Computed values

| Crystal | Space group | Case | Method | Result | measured |
|---|---|---|---|---|---|
| PdIn | Pm-3m | - | BEEF-vdW | energy of formation -0.48 eV/atom | formation enthalpy -122.8 kJ/mol (powder, 320 K, liquid-tin solution calorimetry) |
| Pb7SSe5Te | R3m | - | DFT (r2SCAN) | lattice constant a 4.384 Å; lattice constant c 75.13 Å; density 7.986 g/cm³; mean distance to the nearest neighbour 3.083 Å; shortest distance from Se to its first shell of neighbours 3.085 Å; longest distance from Se to its first shell of neighbours 3.096 Å | - |
| BaPb2As2 | R-3m | - | r²SCAN+rVV10 | permittivity at 633 nm (ε1) 20; permittivity at 633 nm (ε2) 11 | - |
| potassium hexafluoroarsenate(V) | R-3 | +1.5% uniaxial strain along [0001] | DD-PBE0 | theoretical band gap 12.42 eV | - |
| Pb2HgCl4 | C2/m | - | DFT (r2SCAN) | r2SCAN gap without the coupling 2.07 eV | - |
| Na2InCl5 | Cmcm | - | r²SCAN+rVV10 | bulk modulus 20 GPa | - |
| AgNiP4O12 | C2/c | - | r²SCAN+U | energy above hull 3 meV/atom; density 3.58 g/cm³ | - |
| Hf2Ag | I4/mmm | - | PBEsol with spin–orbit coupling | electron phonon coupling lambda 0.22; three lowest branches share of lambda 59 %; superconducting temperature 0.00 K; superconducting temperature anisotropic 0.00 K; Sommerfeld coefficient with phonon enhancement 3.6 mJ/(K² mol of formula units); states of both spins at Fermi level 0.42 per eV per atom | - |
| δ-FeAl3Si2 | Pbcn | - | DFT (r2SCAN) | phonon-limited resistivity at 300 K 74.0 μΩ cm | - |
| TlFeCl4 | P21/m | - | r²SCAN+U+rVV10 | theoretical band gap 2.39 eV | - |
| Li4CeY3S8 | R-3m | - | DFT (r2SCAN) | distance to the next valence band of its spin 1.93 eV; distance to the valence top of the other spin 1.92 eV | - |
| LaIn2Pb | P4/mmm | - | DFT (r2SCAN) | absorption of a small sphere in water (400 to 700 nm) 16 μm²/μm³; absorption of a small sphere in water (700 to 1350 nm) 3.5 μm²/μm³ | - |